DFT results

At the r2SCAN+rVV10 level, BiCmTe₃ in R3m shows a Cm spin moment magnitude (with SOC) of 6.67 μB and a net spin magnetisation including spin-orbit coupling of 6.84 μB per formula unit.
According to HSE06 + SOC, holes in SnN₂S₂ in C2/m has a thermopower at 300 K for a doping level of 1e+18 cm⁻³ of 693 μV/K, a thermopower at 300 K for a doping level of 1e+19 cm⁻³ of 495 μV/K, a thermopower at 300 K for a doping level of 1e+20 cm⁻³ of 298 μV/K and a thermopower at 300 K for a doping level of 1e+21 cm⁻³ of 110 μV/K.
According to DFT-r2SCAN, BaPd₅ in P6/mmm has an average linear thermal expansion coefficient at 100 K of 9.8 ppm/°C, an average linear thermal expansion coefficient at 200 K of 12.1 ppm/°C, an average linear thermal expansion coefficient at 300 K of 12.6 ppm/°C, an average linear thermal expansion coefficient at 400 K of 12.8 ppm/°C, an average linear thermal expansion coefficient at 500 K of 13.0 ppm/°C and an average linear thermal expansion coefficient at 700 K of 13.1 ppm/°C.
According to DFT-HSE06, a film, in (101̄0) orientation, of Zr₃RhCo₂Ga₃ (thickness ≈ 12 Å, indices referred to the ordered cell, Fe substituted for the outermost Co) has an electron work function of 3.95 eV.
At the DFT-PBEsol level, HfAu₄ in I4/m (under uniaxial strain of +1% in the [001] direction, other dimensions fixed) shows a frequency of the lowest Γ-point optical mode (negative values denote imaginary frequencies) of 76.38 cm⁻¹.
According to DFT-r2SCAN, apatite-type Cd₅(PO₄)₃Cl has an average volume per atom of 12.7 Å^3/atom. Measurements on it find a volume of 12.42 Å³/atom (diffraction).
At the DFT-HSE06 level, TiPdSi in Pnma shows a calculated band gap of 0.00 eV.
According to DFT-r2SCAN, Li₂BeSiS₄ in I4̄ has an E_form of -1.22 eV per atom.
At the DFT-r2SCAN level, ZrCu₈In₃ in R3m shows an imaginary dielectric function ε2 (interband only) at 3 eV of 16 and an imaginary dielectric function ε2 (interband only) at 5 eV of 7.3.
According to DFT-r2SCAN, Cu₁₇Au₅Bi₂ in I4/mmm has a theoretical density of 11.62 g/cm^3, a signed distance to the hull of all other phases (positive above) of 38 meV/atom, an energy of cohesion of 3.66 eV per atom and a DOS at the Fermi level of 0.33 per eV per atom.
At the DFT-r2SCAN level, MgTa₂S₄ in Imm2 (at T = 300 K) shows a cutoff frequency for 50% of the phonon heat transport in 100 nm grains of 91 cm⁻¹ and a cutoff frequency for 90% of the phonon heat transport in 100 nm grains of 133 cm⁻¹.
According to DFT-PBEsol, BaSrScTiO6 in F-43m has a Poisson's ratio (Hill) of 0.268, a longitudinal sound speed in the polycrystalline material of 7.103 km s⁻¹, a transverse acoustic velocity vT in polycrystalline form of 4.001 km s⁻¹ and an elastic Debye temperature θD of 563.4 K.